Simulation summary

Crystal & Space group & Case & Method & Remark & Result & measured \\
\hline
rhombohedral BaTiO3 & R3m & at 16 GPa & GGA-PBEsol & - & volume 11.6 Å³ per atom & BaTiO3 (R3m) at ambient pressure: volume = 12.84 Å³/atom (diffraction) \\
CdSnAsP & I212121, No. 24 & Ni incorporated on the Sn sublattice (Ni_Sn), Δμ at the growth limit of lowest defect ΔHf & r²SCAN+rVV10 with HSE06 band edges & - & formation energy with Fermi level in mid gap 2.18 eV & - \\
In2Ga2P3As & P-4m2, No. 115 & - & GFN1-xTB (tight binding) & - & lowest optical phonon at the zone centre (negative if imaginary) 32.95 cm⁻¹ & - \\
Pb2Sn4S4TeSe & Cm, No. 8 & 2:2 superlattice & r²SCAN & - & density 5.689 g/cm³; mean distance to the nearest neighbour 2.733 Å; lattice constant a 6.331 Å; lattice constant b 18.18 Å; lattice constant c 12.42 Å; β of the conventional cell 90.10 ° & - \\
YRh2In & P4/mmm & - & r²SCAN & - & permittivity at 633 nm (ε1) -3.7; permittivity at 633 nm (ε2) 15 & - \\
In3Ga5Se5S3 & P3m1, No. 156 & P = 4 GPa & rVV10 & - & lowest optical phonon at the zone centre (negative if imaginary) 19.86 cm⁻¹ & - \\
bismuth sodium titanate & R3, No. 146 & biaxially strained by -2.4% in the (0001) plane & PET-OMAD-S (machine-learned potential) & - & volume 11.3 Å³ per atom & - \\
potassium copper mercury bromide (K2Cu2HgBr6) & C2/m, No. 12 & - & r²SCAN+rVV10 & - & mean Bader charge (K) 0.87 e; mean Bader charge (Cu) 0.50 e; mean Bader charge (Hg) 0.72 e; mean Bader charge (Br) -0.58 e & - \\
Tl(0001) contact to monolayer WSSe (Se side down) & - & - & r²SCAN+rVV10 & - & unrelaxed work of separation 0.420 J/m²; spacing 3.27 Å; work function of the contact 3.54 eV; change of vacuum level on adding the sheet 1.01 eV & - \\
europium bismuth sulfide (EuBi2S4) & Pnma, No. 62 & (101) facet, top layer S, then Eu & r²SCAN & - & work function 4.57 eV & - \\
Ag-Sn compound AgSn4 & Ccce, No. 68 & - & SevenNet-l3i5 (machine-learned potential) & without LO-TO splitting & top optical phonon 130 cm⁻¹ & - \\
Na2In2GeSe6 & Cc, No. 9 & - & r²SCAN+rVV10 & - & volume 28.4 Å³ per atom & volume = 28.33 Å³/atom (293 K, diffraction) \\
Sn2As2STe4 & P-3m1, No. 164 & - & DFT-LDA & - & lowest optical phonon at the zone centre (negative if imaginary) 19.49 cm⁻¹ & - \\
kaolinite (Al2Si2O5(OH)4) & - & holes & HSE06 + SOC & The holes are so heavy that they may hop rather than move in bands, which the calculation assumes & highest power factor over relaxation time (300 K) 16 ×10¹⁰ W/(m K² s); highest power factor over relaxation time (600 K) 15 ×10¹⁰ W/(m K² s); highest power factor over relaxation time (900 K) 14 ×10¹⁰ W/(m K² s) & - \\
Te4O9 & R-3, No. 148 & C incorporated on the O sublattice (C_O), Wyckoff position 18f (0.03, 0.77, 0.55), chemical potentials set by the host's decomposition products & r²SCAN+rVV10 with HSE06 band edges & further charges may be stable & formation energy with Fermi level at valence band top (charge +2) 2.73 eV; formation energy with Fermi level at valence band top (charge +1) 5.06 eV; formation energy with Fermi level at valence band top (charge 0) 7.46 eV & - \\
Cd-Nb-Au compound Cd3NbAu4 & P4/mmm, No. 123 & - & r²SCAN & - & volume 18.4 Å³ per atom & - \\
indium tin bromide (InSn2Br5) & I4/mcm, No. 140 & - & r²SCAN+rVV10 & has imaginary modes; without LO-TO splitting & top optical phonon 174 cm⁻¹ & - \\
nickel vanadium oxide (NiVO4) & C2/m, No. 12 & T = 300 K & r²SCAN+U & - & cubic forces at classical thermal displacements percent of harmonic 15; four phonon percent of heat carrying phonons scattering 8; tunnelling percent of conductivity 5 & - \\
barium copper arsenide (BaCuAs) & P-6m2, No. 187 & - & r²SCAN+rVV10 & - & hole mass (in the ab plane) 0.20 m_e; hole mass (along c) 1.1 m_e & - \\
Fm-3m VN(100) on Pm-3n Nb3Au(110) & - & - & r²SCAN+rVV10 & - & work of separation 3.90 J/m²; shortest distance across 2.00 Å; contact potential -0.42 eV & - \\
chalcopyrite TlCuSe2 & - & (110) facet, slab: large & RPBE & relaxed again to a volume 9% larger than its try's & adsorption energy of O by RPBE 1.94 eV & - \\
Ba2CaWN4 & Fddd & - & r²SCAN & - & electron mass (along b) 0.75 m_e; electron mass (along a) 1.2 m_e; electron mass (along c) 1.6 m_e & - \\
hafnium silicate & I41/amd, No. 141 & - & OFR2 & - & hole mass (harmonic mean over directions) 2.353 m_e & - \\
Ta-Mo-Rh compound Ta3Mo2Rh & Cmmm, No. 65 & - & r²SCAN & - & colour CIELAB (L*) 84; colour CIELAB (a*) -3; colour CIELAB (b*) 5; colour CIELAB (C*) 6 & - \\
ordered Hf0.5Ti0.5Zn2 & Pmmm, No. 47 & - & r²SCAN & - & elastic constant (C44) 83.5 GPa; elastic constant (C55) 76.8 GPa; elastic constant (C66) 78.6 GPa & - \\
CsCuS4 & P212121 & Sb substituting for S (next to 1 Cu and 1 S), 1 in 32 & SOGGA & - & net spin moment of the cell 1.001 μB; largest spin moment on one atom 0.230 μB & - \\
Pb4CGe3 & P-4m2, No. 115 & biaxially strained by -3% in the (001) plane & rev-vdW-DF2 & - & lowest optical phonon at the zone centre (negative if imaginary) 18.14 cm⁻¹ & - \\
amorphous As32Sn7Te61 & - & - & r²SCAN+rVV10 & a learned potential made the glass & density 5.575 g/cm³; Young's modulus 20.743 GPa; mean coordination 2.597; mean bond length 2.741 Å; formation energy 0.076 eV/atom & - \\
barium oxide & P42/mnm, No. 136 & - & SevenNet-0 (machine-learned potential) & - & lowest optical phonon at the zone centre (negative if imaginary) 25.08 cm⁻¹ & - \\
CaNi(SO4)2 & C2/m, No. 12 & - & r²SCAN+U shifted to the HSE06 gap & - & refractive index at long wavelengths 1.65; electronic permittivity 2.72; refractive index at 589 nm 1.66; birefringence at long wavelengths 0.028; birefringence at 589 nm 0.029; Abbe number 70 & - \\
Ag2ZnRuO4 & P21/m & - & r²SCAN & - & volume 12.7 Å³ per atom & - \\
mullite-type Bi2Ga2Al2O9 & - & T = 300 K & r²SCAN & - & median free path (heat carriers) 77 nm; median speed (heat carriers) 2.6 km/s; median lifetime (heat carriers) 26 ps & - \\